Calculated properties

Task: estimate the rev-vdW-DF2 result for Si2I (R-3m, rhombohedral) (remark: doubtful: two programs disagree under rev-vdW-DF2).
Answer: c-axis component of the lattice thermal conductivity tensor at 300 K 1.172 W/m·K

Task: estimate the rev-vdW-DF2 result for hexagonal boron nitride (at 4 GPa) (remark: doubtful).
Answer: c-axis component of the lattice thermal conductivity tensor at 300 K 19.96 W/m·K
Experimentally, BN (P63/mmc) at ambient pressure has a thermal conductivity of 4.8 W/(m K) (along c, 295 K, time-domain thermoreflectance).

Task: estimate the DFT-PBEsol result for Mg3Zn4S7 (R3m) (remark: doubtful).
Answer: c-axis component of the lattice thermal conductivity tensor at 300 K 10.95 W/m·K